orthorhombic NiCoMg (Amm2) by r2SCAN meta-GGA => ρ_calc 6.03 g/cm³, energy relative to competing phases 27 meV atom⁻¹, cohesive energy 3.77 eV atom⁻¹, total DOS at the Fermi energy 0.63 per eV per atom
orthorhombic beryllium silicon nitride (Pna2_1) by HSE06 hybrid DFT => cell volume per atom 8.3 Å^3/atom [observed: volume 8.36 Å³/atom (diffraction)]
tetragonal Ta2La2SrN6 (I4/mmm) by r2SCAN meta-GGA (remark: without LO-TO splitting) => top zone-centre optical mode 791 cm⁻¹
orthorhombic CoRb4O2I2 (Immm) by r²SCAN+rVV10 => largest atomic magnetic moment 2.00 μB, magnetization 0.00 T, min(E_non-FM) − E_FM -185 meV per magnetic atom
rhombohedral TlF3 (thallic fluoride) (R-3c) by HSE06 hybrid DFT => calculated E_g^dir 3.53 eV
C40 chromium disilicide by DFT (PBE) => calculated smallest valence-to-conduction band gap at the same k-point 0.549 eV [observed: smallest direct gap 0.67 eV (optical absorption)]
hexagonal Cr2S3 (dichromium trisulfide) (P6_322) by r2SCAN meta-GGA => cell volume per atom 16.6 Å^3/atom
monoclinic AlIBr4 (C2) by rev-vdW-DF2 => formation energy per atom -0.72 eV atom⁻¹
monoclinic TaAg2NaO4 (C2/c) by DFT (PBE) => ρ_calc 6.74 g/cm³, cohesive energy 5.01 eV atom⁻¹
orthorhombic IrZrB (Pmma) by r2SCAN meta-GGA => shear modulus of elasticity 140 GPa, modulus of elasticity 355 GPa
AuScO2 (R-3m) by HSE06 hybrid DFT => calculated E_g^dir 2.91 eV
t-hafnium dioxide by DFT (PBEsol) => average high-frequency dielectric constant 5.133, isotropically averaged refractive index n(λ → ∞) 2.266 [observed: HfO2 (phase not stated): electronic permittivity 4 (from refractive index squared), refractive index 2.08 (at 480 nm)]
orthorhombic NaRbSiO3 (Cmce) by HSE06 hybrid DFT => calculated E_g 4.87 eV
orthorhombic Mn2CuKS3 (Fmmm) by DFT (PBE) => ρ_calc 3.32 g/cm³, energy relative to competing phases -5 meV atom⁻¹, cohesive energy 3.81 eV atom⁻¹
infinite-layer FeSrO2 by r²SCAN+U => calculated E_g^dir 1.82 eV
cubic RhScLiGe (F-43m) by isotropic Eliashberg theory in PBEsol => T_c (isotropic Migdal–Eliashberg) 1.7 K